Compound & Space group & System & Method & Result & observed \\
\hline
ScRh4CuAl2 & P4/mmm & - & r²SCAN & Im ε$_{inter}$ at ħω = 0.5 eV 40; Im ε$_{inter}$ at ħω = 0.75 eV 31; Im ε$_{inter}$ at ħω = 1 eV 29; Im ε$_{inter}$ at ħω = 1.25 eV 23; Im ε$_{inter}$ at ħω = 1.5 eV 23; Im ε$_{inter}$ at ħω = 2 eV 21 & - \\
Hf$_3$AuGa$_3$ & C2/m & - & r²SCAN & ħω_p 2.83 eV; rms band velocity at the Fermi level 3.01 ×10⁵ m/s; interconnect figure of merit ρλ 21.2 ×10⁻¹⁶ Ω m²; ω$_p$,min 2.59 eV; ω$_p$,max 3.12 eV; ρ × λ (best axis) 17.5 ×10⁻¹⁶ Ω m² & - \\
Nb$_3$VMn$_8$ & P1 & - & r²SCAN & Fermi-level DOS projected onto Nb 4d orbitals (per eV per Nb atom) 1.04; Fermi-level DOS projected onto V 3d orbitals (per eV per V atom) 1.11; Fermi-level DOS projected onto Mn 3d orbitals (per eV per Mn atom) 0.52 & - \\
Ti$_2$WAl (110) & Fm$\bar{3}$m & 8.9 Å film & HSE06 & density of electronic states g(E) within roughly 0.2 eV on either side of the Fermi level 0.674 states/eV per atom & - \\
La$_{12}$Ni$_6$Al & Im$\bar{3}$ & - & r²SCAN & closest Ni–Ni contact distance 2.57 Å; NN La–Ni separation 2.76 Å; NN La–Al separation 3.65 Å & - \\
Cs2KMoF6 & Fm-3m & wavelength: 165 & HSE06 with independent particles & α$_{HSE06}$(165 nm) 2.10 per μm; HSE06 high-frequency dielectric constant in the independent-particle approximation 2.31; Abbe number ν$_d$ calculated with HSE06 bands 81.0 & - \\
PNF$_2$ & Cmc2$_1$ & - & BSE on r2SCAN & nitrogen K-edge XANES linear dichroic signal 4.08 Mb; redshift of the first nitrogen K-edge peak from the conduction band onset by the Bethe-Salpeter equation 1.8 eV & - \\
ScHf$_3$Rh$_{12}$ & P4/mmm & - & r²SCAN & formation enthalpy -0.74 eV per atom & - \\
MoRu$_3$ & Pm$\bar{3}$m & - & r2SCAN-L & atomic volume 14.3 Å3/atom & - \\
AuPbSb & F$\bar{4}$3m & - & LDA & density of electronic states g(E) within roughly 0.2 eV on either side of the Fermi level 0.311 states/eV per atom; ⟨v$_F$⟩ 7.375 10⁵ m/s; G$_H$ 13.86 GPa; aggregate Young's modulus Y (VRH) 39.18 GPa; elastic constant C$_{11}$ 113.0 GPa; elastic constant C$_{12}$ 55.89 GPa & - \\
Pd$_2$B (010) & Pnnm & 7.6 Å film & r2SCAN+SOC & work function φ 4.51 eV & - \\
SrMnAsF & P4/nmm & - & r²SCAN & C$_{11}$ 122 GPa; C$_{12}$ 21.4 GPa; C$_{13}$ 38.8 GPa; C$_{33}$ 82.0 GPa; C$_{44}$ 38.2 GPa; C$_{66}$ 33.8 GPa & - \\
La$_3$Ag$_2$Ga$_3$ & Cmcm & - & r²SCAN & Fermi-level DOS projected onto La 5d orbitals (per eV per La atom) 0.83; Fermi-level DOS projected onto La 4f orbitals (per eV per La atom) 0.11; Fermi-level DOS projected onto Ag 4d orbitals (per eV per Ag atom) 0.075; Fermi-level DOS projected onto Ga 4s orbitals (per eV per Ga atom) 0.019; Fermi-level DOS projected onto Ga 4p orbitals (per eV per Ga atom) 0.72 & - \\
ScAgPo$_2$ & P$\bar{3}$m1 & - & r2SCAN+rVV10 & DOS effective mass m$_d$* of the conduction band 3.1 mₑ; effective DOS N$_c$ (T = 300 K) 1.4e+20 cm⁻³; energy separation to the next conduction band 0.79 eV; hole effective mass m$_h$* 0.20 mₑ; m*$_{DOS}$,h 0.47 mₑ; effective DOS N$_v$ (T = 300 K) 8e+18 cm⁻³ & - \\
EuIrSi3 & I4mm & - & r²SCAN & G 65.4 GPa; Young's modulus 167 GPa; Poisson's ratio 0.27; mass density 8.09 g/cm³; bulk modulus under hydrostatic loading 121 GPa; elastic anisotropy (universal index) 0.03 & - \\
Pb$_2$GeBr$_6$ & P$\bar{3}$1m & isolated sheet, 1 layer & LDA & electron band mass 0.30 mₑ & - \\
CePaN$_2$Te & I4mm & - & HSE06 & calculated E$_g$ (direct) 1.75 eV & - \\
Fe$_{4}$Cu$_{3}$SmO$_{12}$ & No. 204 & - & r2SCAN+U & atomic volume 10.1 Å3/atom & volume 9.88 Å³/atom (300 K, diffraction) \\
TiPd$_2$ & I4/mmm & cadmium substituting for titanium (CdTi), 1 in 9 & MS-PBEl & density of electronic states g(E) within roughly 0.4 eV on either side of the Fermi level 0.601 states/eV per atom & - \\
rhombohedral Ni$_3$C & - & +2% uniaxial strain along [11-20] & MACE-MPA-0 (machine-learned potential) & lowest optical-branch frequency at the BZ center (negative for an imaginary mode) 113.3 cm-1 & - \\
Ca$_6$Cu$_2$Sn$_7$ & C2/m & - & r²SCAN & Cu 3d PDOS per atom integrated over occupied states 9.8; occupied Cu 3d band center relative to the Fermi level -3.15 eV; Sn 5s PDOS per atom integrated over occupied states 1.6; occupied Sn 5s band center relative to the Fermi level -7.23 eV; Sn 5p PDOS per atom integrated over occupied states 3.5; occupied Sn 5p band center relative to the Fermi level -2.15 eV & - \\
Ca4Cu4TeSSe4 & P-1 & - & PBEsol0 & calculated band gap 2.36 eV & - \\
SnGe$_5$P$_6$ & Cm & at 6 GPa & rVV10 & lowest optical-branch frequency at the BZ center (negative for an imaginary mode) 58.69 cm-1 & - \\
Ba$_2$Ge$_5$Si$_3$O$_{18}$ & P$\bar{6}$ & - & r²SCAN & energy spacing of the two uppermost valence bands 0.08 eV & - \\